DFT results

crystal  space group  system  functional  remark  result  measured
Rb2LiTiF6  Immm  -  r2SCAN+U  -  density 4.02 g/cm3  -
Hf3NiRhAuAl3  P-6  -  DFT (r2SCAN)  -  average interband ε₂ between 800 and 2500 nm 29  -
magnetite (Fe3O4)  -  pressurized to 10 GPa  hybrid DFT (HSE06)  -  calculated bandgap 0.00 eV  -
La2Ir3Ge5  Ibam  -  DFT (r2SCAN)  -  La 5d contribution to N(EF) in states per eV per La atom 0.40; La 4f contribution to N(EF) in states per eV per La atom 0.073; Ir 5d contribution to N(EF) in states per eV per Ir atom 0.37; Ge 4s contribution to N(EF) in states per eV per Ge atom 0.028; Ge 4p contribution to N(EF) in states per eV per Ge atom 0.24  -
W2IrPt  Cmmm  -  PET-MAD-S 1.6 (machine-learned potential)  -  formation energy -0.23 eV/atom  -
MgI2 on BiITe  -  -  r2SCAN+rVV10 with HSE06 band edges  -  electron barrier from BiITe into MgI2 2.07 eV  -
AlInAs2 (001) [zincblende (100)]/cubic CdS (100) junction, lattice match 2  -  -  r2SCAN+rVV10  -  minimum distance across the interface 2.40 Å  -
Ni7ZnSb2As2  I4/mmm  -  DFT (r2SCAN)  -  average volume of nickel atoms by Bader partitioning 12.3 Å^3; average volume of zinc atoms by Bader partitioning 10.8 Å^3; average volume of antimony atoms by Bader partitioning 22.2 Å^3; average volume of arsenic atoms by Bader partitioning 20.2 Å^3  -
Zn2SiO4-III  Pnma  -  DFT (r2SCAN)  -  κL along a at 300 K (BTE, r2SCAN) 8.90 W/mK; κ_lat,b (300 K, BTE, r2SCAN) 12.67 W/mK; κL,c(300 K) from DFT (r2SCAN) + phonon BTE 12.71 W/mK; Λ50 at 300 K (phonon BTE, r2SCAN) 113.8 nm; average lattice thermal conductivity κL at 300 K without isotope scattering (Boltzmann transport equation, r2SCAN) 11.76 W/mK; four-phonon scattering fraction for heat-carrying modes at 300 K from the Boltzmann transport equation with r2SCAN 8.6 %  -
ZrS2  P63mc  Ta on Zr's site  r2SCAN+rVV10 with HSE06 band edges  further charges may be stable  number of unpaired electrons in the +1 charge state 0.00; number of unpaired electrons in the 0 charge state 1  -
NaTl2RhF6  Fm-3m  -  DFT (r2SCAN)  -  modulus of rigidity (G) 22.9 GPa; elastic modulus (E) 59.9 GPa; ν 0.31; density 7.06 g/cm3; bulk modulus of elasticity 52.3 GPa; universal elastic anisotropy index 0.40  density 7 g/cm³ (elpasolite, powder)
Rb2ThI4Cl2  C2/m  -  r2SCAN+rVV10  -  Th quadrupolar coupling constant CQ (absolute value) 2266 MHz; maximum thorium nuclear quadrupole resonance (NQR) frequency 679 MHz; EFG Vzz (I) 10.8 ×10²¹ V/m²; asymmetry parameter η of the I EFG tensor 0.77; I quadrupolar coupling constant CQ (absolute value) 180 MHz; maximum iodine nuclear quadrupole resonance (NQR) frequency 49.4 MHz  -
Zr4BN  Imma  -  DFT (r2SCAN)  -  compression modulus 125 GPa  -
MnSnF4  P-1  (1-11) surface, ending in F over F and F, from the bulk band edges  hybrid DFT (HSE06)  -  E_vac − E_VBM 7.09 eV  -
FeSi-type RuGe  -  -2% uniaxial strain parallel to [001]  hybrid DFT (HSE06)  doubtful  calculated direct band gap 0.584 eV  unstrained RuGe (B20 cubic, P213): band gap 0.15 eV (ceramic, electrical resistivity)
AlInV2O8  C2/m  -  G0W0+BSE  -  ground-state direct-exciton binding energy 1.343 eV; E_opt (first bright exciton) 4.314 eV; index of refraction at 589 nm (excitons included) 2.039  -
La3Pt4In4  Immm  -  DFT (r2SCAN)  -  compression modulus 99 GPa  -
Ba2Pd3PtSn4  P-4m2  -  DFT (r2SCAN)  -  calculated bandgap 0.00 eV  -
CuCdF4  P2_1/c  -  r2SCAN+U  -  density 5.19 g/cm3; energy above the convex hull of competing phases 45 meV per atom  -
V5RhSi2  P-4m2  -  DFT (r2SCAN)  -  a 4.642 Å; c lattice constant 4.731 Å  -
Li2PbSiS4  I-42m  -  DFT (r2SCAN)  -  average volume per atom 20.4 A^3/atom  -
Y6Rh2Au  Immm  -  DFT (r2SCAN)  -  density of states at the Fermi level with spin-orbit coupling 0.94 per eV per atom  -
ScRuRhGe  F-43m  -  DFT (r2SCAN)  -  unscreened intraband plasma energy 1.82 eV; lowest plasmon energy ħω_pl 15.85 eV; solar absorptance of an opaque sample 50 %; T_vis of a 10 nm film 22 %; average interband ε₂ between 800 and 2500 nm 23  -
Ag2InGaO4  P-3m1  In on Ga's site, in equilibrium with the phases into which the crystal would decompose  r2SCAN with HSE06 band edges  Its formation energy is below zero at every Fermi level, so either the crystal takes up this defect in bulk, or a competing phase that would limit it isn't listed  defect formation enthalpy with the Fermi energy at midgap -0.35 eV  -